## H4PbC5N2O5 (P21/c, 68 atoms per cell, 295 K, diffraction)
Experimental results
unit-cell volume: 753 Å³

## Co2HfAl (L2_1, Fm-3m, 16 atoms per cell)
Experimental results
unit-cell volume: 218 Å³

## Zn2VO4 (spinel, Fd-3m, 56 atoms per cell)
Experimental results
unit-cell volume: 593 Å³

## NaCeP2Se6 (P21/c, Z = 4, 293 K, diffraction)
Experimental results
unit-cell volume: 1020 Å³